Calculated properties

r2SCAN+U run on rhombohedral Li3WF7 in R3m finished: principal component of the electric field gradient at the lithium site = -0.179 ×10²¹ V/m², η of the EFG at Li = 0.02, Li quadrupolar coupling constant C_Q (absolute value) = 0.173 MHz, highest zero-field quadrupole resonance frequency of the Li nuclei = 0.086 MHz, principal component of the electric field gradient at the tungsten site = 18.4 ×10²¹ V/m², η of the EFG at W = 0.00
r2SCAN meta-GGA run on GdFeSi in P4/nmm finished: plasma frequency = 3.27 eV, Fermi velocity v_F (rms) = 3.98 ×10⁵ m/s, ρλ = 19.1 ×10⁻¹⁶ Ω m², min. plasma freq. = 2.36 eV, highest plasma frequency ω_p in any direction = 3.64 eV, figure of merit ρλ along the optimal transport axis = 15.6 ×10⁻¹⁶ Ω m²
BEEF-vdW run on trigonal TiNiAl2 (11-20) surface in P3m1, slab thickness = 7.0 Å finished: DOS near E_F (about ±0.2 eV) = 0.808 states/eV per atom
r2SCAN meta-GGA run on tetragonal Y4Mg3Ru in P4/mmm finished: plasma frequency = 3.27 eV, Fermi velocity v_F (rms) = 3.79 ×10⁵ m/s, ρλ = 19.4 ×10⁻¹⁶ Ω m², min. plasma freq. = 3.15 eV, highest plasma frequency ω_p in any direction = 3.32 eV, figure of merit ρλ along the optimal transport axis = 19.3 ×10⁻¹⁶ Ω m²
MVS run on tetragonal Ag2Co3 in I4/mmm finished: DOS near E_F (about ±0.2 eV) = 1.038 states/eV per atom, electron spin polarization in an energy window around E_F = -77.31 %, largest on-site spin moment = 1.931 Bohr magnetons
r2SCAN meta-GGA run on fergusonite LaNbO4 in C2/c finished: volume per atom = 14.0 Å³/atom; vs experiment: volume 13.95 Å³/atom (diffraction)
HSE06 hybrid DFT run on orthorhombic SrCu3S2O2 in Amm2 (remark: doubtful: it relaxed to a cell whose proportions differ from the given one's by over 8%) finished: DOS near E_F (about ±0.4 eV) = 0.118 states/eV per atom
r2SCAN+rVV10 run on trigonal SnBi4Se7 in P-3m1 (remark: without LO-TO splitting) finished: highest Γ-point phonon frequency = 181 cm⁻¹
r2SCAN meta-GGA run on monoclinic Mg8RhGa2 in C2/m finished: N_4d(E_F) of Rh in states/(eV·Rh atom) = 0.21, N_4s(E_F) of Ga in states/(eV·Ga atom) = 0.039, N_4p(E_F) of Ga in states/(eV·Ga atom) = 0.66
HSE06+SOC run on trigonal SrAl2Ge2O8 in P-3, holes (remark: The holes are so heavy that they may hop rather than move in bands, which the calculation assumes) finished: peak thermoelectric power factor per relaxation time at 300 K = 7.0 ×10¹⁰ W/(m K² s), peak thermoelectric power factor per relaxation time at 600 K = 7.2 ×10¹⁰ W/(m K² s), peak thermoelectric power factor per relaxation time at 900 K = 9.4 ×10¹⁰ W/(m K² s)
r2SCAN meta-GGA run on trigonal Al2NP in P3m1, biaxially strained by +1% in the (0001) plane finished: cell length a = 3.516 Å, unit-cell parameter c = 11.33 Å, crystallographic density D_x = 2.708 g/cm³, average nearest-neighbor distance ⟨d_NN⟩ = 2.042 Å, shortest Al nearest-neighbour distance = 1.861 Å, d_max from Al to its first coordination shell = 2.364 Å
the study of a defect (r2SCAN, against HSE06's band edges) run on hexagonal MoN2 in P-6m2, point defect P_N finished: E_form (mid-gap Fermi level, growth conditions favoring the defect) = 2.68 eV
r2SCAN meta-GGA run on AgCoS2 in R-3m, (01-15) surface, ending in half a plane of Ag over S finished: Ag surface-atom displacement along the outward normal, referenced to the slab center = -0.89 Å
PBEsol+DMFT at 600 K run on orthorhombic Sc3TaN4 in Cmmm finished: percentage of magnetic-ion-derived states at the poorer edge of the DMFT gap E_g, reported as 0 if E_g is zero or set by a wide band = 0.00 %
r2SCAN+rVV10 run on monoclinic TaSe2 in C2/m finished: imaginary dielectric function ε_2 (interband only) at 3 eV = 3.7, imaginary dielectric function ε_2 (interband only) at 5 eV = 10
r2SCAN meta-GGA run on orthorhombic Zr8Co3Pd in C222 finished: volume dependence of the magnetic moment, ∂ln m/∂ln V = 7.18, K = 97.1 GPa
r2SCAN meta-GGA run on orthorhombic BaSr3O4 in Cmmm finished: Ba RMS displacement per axis at 298 K = 0.083 Å, Sr RMS displacement per axis at 298 K = 0.082 Å, O RMS displacement per axis at 298 K = 0.095 Å
r2SCAN+rVV10 run on cubic Sr2FeTaO6 in Fm-3m, point defect V_O (q = 0), 30-atom supercell (remark: not the ground state; doubtful: the run may have ended in a false, metastable or unconverged electronic or spin state) finished: largest on-site spin moment = 3.860 Bohr magnetons
r2SCAN meta-GGA run on Ni4Rh5Zn in P4/mmm finished: volume per atom = 12.5 Å³/atom
HSE06 hybrid DFT run on rock salt MgO, point defect N_i finished: transition level ε(+/0) measured from the VBM = 2.33 eV, transition level ε(+/0) measured down from the CBM = 4.21 eV, transition level ε(0/-) measured from the VBM = 3.86 eV, transition level ε(0/-) measured down from the CBM = 2.68 eV
r2SCAN+rVV10 shifted to the HSE06 gap run on orthorhombic Rb2CoCrSe4 in Fddd finished: computed optical absorption onset relative to E_g = 0.07 eV, direct absorption onset at α = 10 μm⁻¹ = 1.29 eV, direct optical absorption coefficient α at λ = 589 nm = 7.0 per μm, η_max of an ideal 0.5 μm thick solar cell (direct transitions only) = 30.6 %
r2SCAN meta-GGA run on orthorhombic TiNbAuAl in Pmmm finished: mean Bader basin volume V_Bader of Ti = 10.8 Å3, mean Bader basin volume V_Bader of Nb = 17.5 Å3, mean Bader basin volume V_Bader of Au = 25.6 Å3, mean Bader basin volume V_Bader of Al = 12.3 Å3
r2SCAN meta-GGA run on tetragonal Ca5AuSn4 in P4/mmm finished: first-neighbor distance r(Ca–Au) = 3.11 Å, first-neighbor distance r(Ca–Sn) = 3.32 Å
r2SCAN+rVV10 run on a-Si–C–H (59 at.% Si, 30 at.% C and 11 at.% H, mass density 2.535 g cm⁻³) (remark: a learned potential made the glass) finished: harmonic phonon specific heat at 500 K = 0.986 J/(g K), harmonic phonon specific heat at 600 K = 1.04 J/(g K)
r2SCAN+rVV10 run on CuPd(110) on B-terminated titanium diboride (0001) finished: interface separation energy = 4.22 J/m², adhesion energy W_ad (capped at twice the metal's surface energy) = 3.90 J/m², contact angle θ = 0 degrees, metal–substrate distance = 1.85 Å
r2SCAN meta-GGA run on hexagonal Sc6FeSn2 in P-62m finished: principal component of the electric field gradient at the iron site = 0.51 ×10²¹ V/m², η of the EFG at Fe = 0.00, principal component of the electric field gradient at the tin site = 5.13 ×10²¹ V/m², η of the EFG at Sn = 0.00
r2SCAN+SOC run on monoclinic SrHfGeO5 in C2/c, holes finished: peak thermoelectric power factor per relaxation time at 300 K = 30 ×10¹⁰ W/(m K² s), peak thermoelectric power factor per relaxation time at 600 K = 38 ×10¹⁰ W/(m K² s), peak thermoelectric power factor per relaxation time at 900 K = 40 ×10¹⁰ W/(m K² s)
r2SCAN meta-GGA run on monoclinic CaB2O4 (100) surface in P21 finished: surface energy γ = 0.83 J/m²
r2SCAN meta-GGA run on monoclinic Ca4Mg2Zn3 in C2/m finished: imaginary dielectric function ε_2 (interband only) at 0.5 eV = 105, imaginary dielectric function ε_2 (interband only) at 0.75 eV = 55, imaginary dielectric function ε_2 (interband only) at 1 eV = 25, imaginary dielectric function ε_2 (interband only) at 1.25 eV = 15, imaginary dielectric function ε_2 (interband only) at 1.5 eV = 10, imaginary dielectric function ε_2 (interband only) at 2 eV = 6.5
r2SCAN meta-GGA run on Mg2Rh3In3 in Immm finished: L* value = 75, a* (CIELAB colour) = 1, color parameter b* = 4, CIELAB chroma C* = 4
r2SCAN+rVV10 run on hexagonal Rb6AsP in P-6m2 finished: occupation n_4p per Rb atom = 6.0, occupied Rb 4p band centre relative to the VBM = -12.38 eV, occupation n_4s per As atom = 1.8, occupied As 4s band centre relative to the VBM = -8.49 eV, occupation n_4p per As atom = 4.8, occupied As 4p band centre relative to the VBM = -0.43 eV
r2SCAN meta-GGA run on tetragonal Fe2Rh3Cu in P4/mmm finished: occupation n_3d per Fe atom = 6.4, Fe 3d-band center vs. E_F (occupied states) = -3.61 eV, occupation n_4d per Rh atom = 8.4, Rh 4d-band center vs. E_F (occupied states) = -2.61 eV, occupation n_3d per Cu atom = 9.7, Cu 3d-band center vs. E_F (occupied states) = -2.33 eV